Simulation summary

When cubic KLi4Pd3F12 [Im-3, #204] is calculated with DFT-r2SCAN, the computed E_g (insulating spin channel) is 2.17 eV.
When a Pt antisite on the Ba site in cubic Ba2PtZrO6 [Fm-3m, #225] (in the growth that favours it most) is calculated with r2SCAN with HSE06 band edges, the defect formation energy at mid-gap is 3.23 eV.
When monoclinic FrSc(CO3)2 [C2/c, #15] is calculated with r2SCAN shifted to the HSE06 gap, the long-wavelength refractive index is 1.68, the high-frequency dielectric constant is 2.83, the index of refraction n for 589 nm light is 1.70, the long-wavelength birefringence is 0.100, the optical anisotropy Δn (589 nm) is 0.106 and the ν_d is 49.
When tetragonal ZnIrSbO6 [P42nm, #102] is calculated with DFT-r2SCAN, the averaged Zn self-IFC is 157 N/m, the averaged Ir self-IFC is 702 N/m, the averaged Sb self-IFC is 466 N/m and the averaged O self-IFC is 243 N/m.
We ran DFT-r2SCAN on rhombohedral Ti2NbC [R-3m, #166] and found that its absorption cross section per particle volume (C_abs/V) for a small sphere immersed in water, 400 to 700 nm is 13 μm²/μm³ and its absorption cross section per particle volume (C_abs/V) for a small sphere immersed in water, 700 to 1350 nm is 5.6 μm²/μm³.
When 2H-silver gallium oxide [P63/mmc, #194] is calculated with r2SCAN+rVV10, the mean atomic volume is 11.8 Å³/atom. Measurements on AgGaO2 (Pna21) find a volume of 13.59 Å³/atom (293 K, diffraction).
We ran r2SCAN+rVV10 on triclinic selenium disulfide [P1, #1] and found that its average electron effective mass is 1.30 m0.
We ran DFT-r2SCAN on the 121Sb Mössbauer spectrum of triclinic AuSbF6 [P-1, #2] and found that its isomer shift (IS) at the Sb site relative to InSb is 9.48 mm/s, its Sb Mössbauer quadrupole coupling constant e²qQ is -7.06 mm/s, its antimony electric field gradient (V_zz) is 16.1 ×10²¹ V/m² and its electric field gradient asymmetry η at the antimony nucleus is 0.10.
We ran DFT-r2SCAN on the (11-20) surface plane of rhombohedral Co2Sn3Te3 [R-3, #148] (outermost layer 2 Sn, subsurface 2 Te) and found that its workfunction is 4.64 eV.
When monoclinic BNO4 [P21/c, #14] is calculated with r2SCAN+rVV10, the theoretical density is 2.08 g/cm3, the ΔE vs. competing phases is 35 meV per atom and the cohesive energy (E_coh) is 4.91 eV per atom.
When Fm-3m NaCl(110) on Fm-3m ThO2(110) is calculated with r2SCAN+rVV10, the ideal work of separation is 1.04 J/m^2, the minimum distance across the interface d_min is 2.36 Å and the interfacial dipole is 2.02 eV.
We ran DFT-r2SCAN on LuCuIn [P-62m] and found that its lutetium electric field gradient (V_zz) is -7.91 ×10²¹ V/m², its electric field gradient asymmetry η at the lutetium nucleus is 0.66, its unsigned quadrupole coupling constant (QCC) of Lu is 668 MHz, its highest NQR transition frequency for Lu is 136 MHz, its indium electric field gradient (V_zz) is -6.82 ×10²¹ V/m² and its electric field gradient asymmetry η at the indium nucleus is 0.23.
We ran optB86b-vdW on cubic PdFe [Pm-3m, #221] (remark: not the ground state) and found that its highest spin magnetic moment among all atomic sites is 3.032 μB. Experiment gives PdFe (P4/mmm) an ordered moment of 3.01 μB (for Fe, extrapolated from room temperature to 0 K, by neutron diffraction).
We ran r2SCAN+rVV10 and r2SCAN on downeyite (selenium dioxide) and found that its Froehlich coupling parameter of the electron polaron is 1.83, its binding energy of the electron polaron is 123 meV, its electron polaron effective mass is 1.1 m0, its hole Fröhlich coupling constant is 2.74, its hole-polaron binding energy E_b is 187 meV and its polaron effective mass m_p* (holes) is 2.8 m0.
We ran r2SCAN+rVV10 with HSE06 band edges on a N-on-Te substitution in monoclinic CuCdAlTe3 [Cm, #8] (site 2a at 0.15 0 0.88) and found that its (−/0) CTL above the VBM is 0.04 eV and its (−/0) CTL below the CBM is 1.47 eV.
We ran DFT-PBEsol on KInO2 [P63/mmc] (+2% biaxial strain in the (11-20) plane) (remark: without LO-TO splitting) and found that its top zone-centre optical mode is 485 cm^-1.
We ran DFT-r2SCAN on tetragonal FeNi6Ge [P4/mmm, #123] and found that its elastic tensor component C11 is 303 GPa, its elastic tensor component C12 is 167 GPa, its elastic tensor component C13 is 165 GPa, its elastic tensor component C33 is 293 GPa, its elastic tensor component C44 is 129 GPa and its elastic tensor component C66 is 130 GPa.
We ran r2SCAN+rVV10 on monoclinic Tl3CeY2S6 [C2/m, #12] and found that its yttrium electric field gradient (V_zz) is 1.68 ×10²¹ V/m² and its electric field gradient asymmetry η at the yttrium nucleus is 0.16.
We ran DFT-r2SCAN on CaGeSiO5 [C2/c] (at 300 K) and found that its cubic-to-harmonic force ratio in percent at classical thermal displacements is 13, its Γ_4ph as a percentage of Γ_total for heat-carrying phonons is 8 and its wave-like tunneling share of κ_L in percent is 7.
When trigonal SrPdSbO6 [P312, #149] is calculated with DFT-r2SCAN, the magnetic moment is 0.11 Bohr magnetons per atom.
When hexagonal ordered Si0.5Ge0.5 [P-6m2, #187] (-1.5% biaxial strain in the (10-10) plane) is calculated with DFT-HSE06, the min. optical phonon freq. at Γ (imag. as negative) is 67.02 cm^-1.
When RbHP2O6 [C2/c] is calculated with DFT-r2SCAN, the formation energy is -2.17 eV per atom.
When NaMnAs [P4/nmm] is calculated with DFT-r2SCAN, the energy separation to the next valence band of the same spin is 0.00 eV.
We ran r2SCAN+rVV10 on NdN(100) covered by AlGaAs2(001) [zincblende (100)] and found that its minimum distance across the interface d_min is 1.95 Å and its interfacial dipole is 2.12 eV.